Computed values

Calculations on a Sb_Te center (site 1 of 2) in Zn3SSeTe (space group Pm) (site fraction 1/4) with DFT-PBEsol yield a theoretical largest eigenvalue gap in the neighborhood of the Fermi level of 0.310 eV and a theoretical energy separation between the highest filled and lowest empty states of 0.000 eV. With DFT-HSE06, we obtain for PbSe2 (space group Pnnm) a theoretical largest eigenvalue gap in the neighborhood of the Fermi level of 0.753 eV and a theoretical energy separation between the highest filled and lowest empty states of 0.753 eV. With PBEsol0, we obtain for a V_Mo^0 center in Ni2Mo3O8 (space group P6_3mc) (26-atom host supercell) a theoretical largest eigenvalue gap in the neighborhood of the Fermi level of 2.411 eV, a theoretical energy separation between the highest filled and lowest empty states of 2.411 eV, a total spin moment m_s of the cell of 8 Bohr magnetons and a largest on-site spin moment of 1.738 Bohr magnetons. In the lab, undoped Ni2Mo3O8 (polar hexagonal A2Mo3O8 (kamiokite type), P63mc) shows a band gap of 1.7 eV (single crystal, optical transmittance). Calculations on a V_Te^0 center (site 2 of 4) in ordered Mg0.375Zn0.625Se0.5Te0.5 (space group Pm) (32-atom host supercell) with GW (G0W0 from PBEsol) yield a theoretical largest eigenvalue gap in the neighborhood of the Fermi level of 1.985 eV and a theoretical energy separation between the highest filled and lowest empty states of 1.985 eV. With DFT-HSE06, we obtain for a Cd_Ga center (site 5 of 6) in Ga6AlSb7 (space group P1) (site fraction 1/12) a theoretical largest eigenvalue gap in the neighborhood of the Fermi level of 0.830 eV and a theoretical energy separation between the highest filled and lowest empty states of 0.000 eV. With HISS, we obtain for a Nb_Zr center in ordered BaZr0.5Ti0.5O3 (space group Fm-3m) (site fraction 1/4) a theoretical largest eigenvalue gap in the neighborhood of the Fermi level of 4.204 eV and a theoretical energy separation between the highest filled and lowest empty states of 0.000 eV. Experimentally, undoped BaZr0.5Ti0.5O3 (alloy, Pm-3m) has a band gap of 3.3 eV (diffuse reflectance). Calculations on a S_O center (6-fold site) in tetragonal SrTiO3 (space group I4/mcm) (site fraction 1/24) with HISS yield a theoretical largest eigenvalue gap in the neighborhood of the Fermi level of 3.507 eV and a theoretical energy separation between the highest filled and lowest empty states of 3.507 eV. Experimentally, undoped SrTiO3 (perovskite, I4/mcm) has a band gap of 3.26 eV (single crystal, 3 K, optical absorption). Calculations on W2VReS8 (space group Imm2) with DFT-HSE06 yield a theoretical largest eigenvalue gap in the neighborhood of the Fermi level of 0.956 eV and a theoretical energy separation between the highest filled and lowest empty states of 0.956 eV. With M06-SX, we obtain for a V_N^0 center (site 1 of 2) in GeNO2 (space group Pm) (32-atom host supercell) a theoretical largest eigenvalue gap in the neighborhood of the Fermi level of 5.896 eV, a theoretical energy separation between the highest filled and lowest empty states of 5.896 eV and a total spin moment m_s of the cell of 3 Bohr magnetons. With DFT-HSE06, we obtain for BaScAgS2Se (space group Cmcm) a theoretical largest eigenvalue gap in the neighborhood of the Fermi level of 1.952 eV and a theoretical energy separation between the highest filled and lowest empty states of 1.952 eV. With DFT-HSE06, we obtain for Cu substituting for Si in Zn2SiO4-V (space group Imma) (1 in 4) a theoretical largest eigenvalue gap in the neighborhood of the Fermi level of 2.496 eV, a theoretical energy separation between the highest filled and lowest empty states of 0.000 eV, a total spin moment m_s of the cell of 3 Bohr magnetons and a largest on-site spin moment of 0.963 Bohr magnetons. When undoped Zn2SiO4 (willemite, R-3) is measured, the band gap is 5.4 eV. Calculations on a V_Zn^0 center (site 2 of 3) in ordered Mg0.25Zn0.75S0.5Te0.5 (space group Pm) (32-atom host supercell) with DFT (LDA) yield a theoretical largest eigenvalue gap in the neighborhood of the Fermi level of 1.050 eV and a theoretical energy separation between the highest filled and lowest empty states of 0.000 eV.